First-principles data

- monoclinic Y2Pd3Si2 in C2/m: r²SCAN Y 4d contribution to N(EF) in states per eV per Y atom 0.69, Pd 4d contribution to N(EF) in states per eV per Pd atom 0.20, Si 3p contribution to N(EF) in states per eV per Si atom 0.46
- Ba3P2Se8 in P21/c, As on Se's site, site 4e at 0.12 0.55 0.15: r²SCAN+rVV10 with HSE06 band edges full width at half maximum of the emission band at 300 K for electron capture at charge 0 0.36 eV
- monoclinic Cu3Ag2Au4 in C2/m: r²SCAN ε2 at 3 eV excluding the intraband (Drude) term 6.5, ε2 at 5 eV excluding the intraband (Drude) term 4.6
- ScNb2Si in P4/mmm: GGA-PBEsol wavenumber of the lowest-lying optical phonon at the Brillouin zone centre (negative if imaginary) 139.5 cm^-1
- SrSnF6 in R-3: r²SCAN CBM effective mass 0.74 m0
- rhombohedral BaMg2Zn9 in R-3m: r²SCAN Ba 5d contribution to N(EF) in states per eV per Ba atom 0.56, Zn 3d contribution to N(EF) in states per eV per Zn atom 0.006
- monoclinic MgSnO in C2/m: r²SCAN+rVV10 magnetic moment 0.00 μB/atom
- ZrTa2AlC2 in P63/mmc: r²SCAN principal component of the electric field gradient at the zirconium site 0.32 ×10²¹ V/m², asymmetry parameter of the electric field gradient at Zr 0.00, Zr quadrupolar coupling constant CQ (absolute value) 1.35 MHz, Zr NQR frequency ν_NQR (highest line) 0.405 MHz, principal component of the electric field gradient at the tantalum site 9.96 ×10²¹ V/m², asymmetry parameter of the electric field gradient at Ta 0.00
- YMgCu in P-62m: r²SCAN Y 4d contribution to N(EF) in states per eV per Y atom 1.31, Cu 3d contribution to N(EF) in states per eV per Cu atom 0.085
- monoclinic Ge5C3 in Cm, (001)-plane biaxial strain: +2%: r²SCAN longest C bond length in the first coordination shell 1.586 Å
- luzonite-type In0.25Ga0.75P in P-43m: r²SCAN + spin-orbit coupling valence-band split-off energy 0.096 eV, SOC-induced valence-band spin splitting 0.00 meV, conduction-band spin splitting 0.00 meV
- tetragonal Sc2Ir5InB2 in P4/mbm: r²SCAN atomic volume 14.0 Å³ per atom
- monoclinic C6H12O4S in P2_1: r²SCAN+rVV10 ratio of bulk modulus to shear modulus 1.92, P-wave velocity VP 4.69 km s⁻¹, transverse wave speed cT 2.60 km s⁻¹, Debye velocity 2.89 km s⁻¹, Debye temperature θD 434 K, minimum phonon thermal conductivity 1.4 W/(m·K)
- triclinic C7H9N2NaO6 in P-1: r²SCAN+rVV10 bulk elastic modulus 24 GPa
- cubic Sc2O3, boron substitutional on oxygen (BO): r²SCAN with HSE06 band edges number of unpaired electrons in the +3 charge state 0.00, number of unpaired electrons in the +2 charge state 1, number of unpaired electrons in the +1 charge state 0.00, number of unpaired electrons in the 0 charge state 1, number of unpaired electrons in the -1 charge state 0.00, number of unpaired electrons in the -3 charge state 0.00
- orthorhombic PtGeS in Pca2_1: r²SCAN single-crystal elastic constant C11 300 GPa, single-crystal elastic constant C12 72.2 GPa, single-crystal elastic constant C13 70.8 GPa, single-crystal elastic constant C22 299 GPa, single-crystal elastic constant C23 66.5 GPa, single-crystal elastic constant C33 307 GPa
- monoclinic MgSc2HfN4 in P2/m, n-type conduction: r²SCAN + spin-orbit coupling (remark: The undoped crystal's own electrons and holes change the coefficient by 10 μV/K or more up to 10¹⁸ per cm³ at 300 K, up to 10¹⁹ at 600 K and up to 10²⁰ at 900 K, and the second set's often at heavier doping and lower temperature too. Those values hang on the gap, and on giving electrons and holes the same relaxation time. r2SCAN usually makes a gap too narrow. HSE06 gives these bands a gap of 0.72 eV) maximum S²σ/τ at 300 K 4.6 ×10¹⁰ W/(m K² s), maximum S²σ/τ at 600 K 14 ×10¹⁰ W/(m K² s), maximum S²σ/τ at 900 K 27 ×10¹⁰ W/(m K² s)
- orthorhombic CaAuGe2 in Cmcm: r²SCAN formation energy -0.49 eV/atom
- triclinic C12H10Cl2HgN2O4 in P-1, at a pressure of 2 GPa: r²SCAN+D3(BJ)-ATM CBM effective mass 3.32 m0
- rhombohedral Rh3Cu in R-3m, (10-17) facet: r²SCAN work function φ 4.83 eV
- rhombohedral LaY2ScSe6 in R3: r²SCAN+rVV10 electron mass m* in the basal (ab) plane 1.4 m0, electron effective mass me* along the c direction 3.1 m0
- monoclinic Ba2Ta2O7 in C2/m: r²SCAN ion-clamped dielectric constant 2.99, ionic contribution to the dielectric constant 4.32, refractive index 1.73, birefringence Δn 0.024, below-bandgap Fresnel reflectance 0.071, electronic contribution to the polarizability 21.4 Å³ per formula unit
- orthorhombic Ta2O5 in Pmma: HSE06 calculated smallest direct band-gap energy Eg,dir 4.12 eV, calculated energy gap including spin-orbit interaction 3.49 eV, calculated SOC-corrected minimum direct gap 4.10 eV; vs measured: Ta2O5 (Amm2): band gap 4.0 eV (powder, diffuse reflectance); Ta2O5 (phase not stated): band gap 4.2 eV (300 K)
- tetragonal ordered YPt2Ge0.5Si1.5 in P-4m2: r²SCAN Y 4d orbital occupancy per atom 2.1, mean energy of the filled yttrium 4d states measured from the Fermi level -2.92 eV, Pt 5d orbital occupancy per atom 9.0, mean energy of the filled platinum 5d states measured from the Fermi level -4.53 eV, Ge 4s orbital occupancy per atom 1.3, mean energy of the filled germanium 4s states measured from the Fermi level -9.94 eV